Compound  Space group  Case  Functional  Computed direct gap E_g,dir [eV]  expt.
NaInSe2  R-3m  ε_biax = -1.2% in the (0001) plane  GGA-PBEsol  1.236  -
cubic ZnS  -  -  GW (G0W0@PBE)  3.366  band gap 3.68 eV (cubic, 298 K)
AlCl3  C2/m  ε_biax = -2% in the (001) plane  HSE  6.648  -
wurtzite ZnSe  -  -  HSE06@PBE  2.356  band gap 2.8 eV (wurtzite, 300 K, direct)
cubic Cs3Sb  -  -  HSE06@PBE  1.810  Cs3Sb (alloy, Fd-3m): band gap 1.6 eV (300 K)
CsCl-type CsBr  Pm-3m  -  LAK  5.259  band gap 7.3 eV (CsCl type, mostly low-temperature values)
zinc-blende Si0.5Ge0.5  -  pressure: 0.5 GPa  PBE0  3.147  -
TiSiC2  R3m  under uniaxial strain of +2% in the [1-100] direction  GGA-PBEsol  1.369  -
BeTe  F-43m  ε_biax = +3.6% in the (110) plane  RPBE  3.116  unstrained BeTe (zinc blende, F-43m): smallest direct gap 4.1 eV (300 K, optical reflection)
marcasite FeS2  Pnnm  -1% biaxial strain in the (001) plane  GW (G0W0@PBE)  1.079  -
ordered CdS0.125Se0.875  Pm  -  HSE06@PBE  1.509  -
InGaS3 (10-10) surface  R32  film thickness 3.7 Å  HSE06@PBE  2.965  bulk InGaS3 (P61): band gap 2.73 eV (imaging spectroscopic ellipsometry)
delafossite AgInO2  -  ε_biax = +0.5% in the (0001) plane  GGA-PBE  1.074  unstrained AgInO2 (3-layer polytype, R-3m): smallest direct gap 3.0 eV (powder, diffuse reflectance)
strontiofluorite (SrF2)  -  ε_biax = +1.5% in the (110) plane  vdW-DF-cx  6.990  -
B3 ZnO  -  pressure: 3 GPa  GGA-PBEsol  0.642  ZnO (zinc blende, F-43m) at ambient pressure: band gap 3.27 eV
antifluorite Li2Te  -  -  mBJ  4.342  -
Ga2AlN3 (11-20) surface  P3m1  film thickness 8.0 Å  WC  1.679  Ga2AlN3 (alloy, P63mc): band gap 4.09 eV (film, photoluminescence peak)
stishovite (SiO2)  P42/mnm  pressure: 2.5 GPa  GW (G0W0@PBE)  8.092  SiO2 (P42/mnm) at ambient pressure: optical gap 8.75 eV (single crystal, 290 K, optical absorption threshold)
zinc-blende GaSb  F-43m  at 1 GPa  B3PW91  1.200  GaSb (zincblende, F-43m) at ambient pressure: band gap 0.67 eV (300 K)
Ge2Si (100) surface  Pmn21  H-capped slab of thickness 6.0 Å  HSE  2.255  -
GeC  R-3m  under uniaxial strain of +3% in the [1-100] direction  GFN1-xTB (tight binding)  1.070  -
LiC  Immm  -  GW (G0W0@PBEsol)  5.611  -
LaGaO3  R-3c  on the lattice of LaAlO3  HSE06@PBE  6.575  unstrained LaGaO3 (Pnma): band gap 4.4 eV
α-rhombohedral B  -  -  HSE  2.502  B (amorphous): smallest direct gap 2.08 eV (298 K, onset of direct absorption, tentative assignment, 0.37 um film, optical absorption)